First-principles data

crystal  space group  case  method  result  observed
calcite-type ZnCO$_3$  -  -  RPBE  volume 10.2 Å³/atom  volume = 9.39 Å³/atom (diffraction)
body-centered cubic Li  -  -  DFT-r2SCAN  electron-phonon coupling constant λ 0.432; electrons' mean free path at 300 K 12.91 nm  Li (phase not stated): electron–phonon coupling constant = 0.45 (point-contact (transport-like) lambda, free-electron model, point-contact spectroscopy)
GeSn$_5$N$_8$  F-43m  -1.5% uniaxial strain along [001]  SCAN  electron effective mass 0.12 m_e  -
AlAsO$_4$  Cmmm  -  r2SCAN+rVV10  electron effective mass 0.34 m_e  -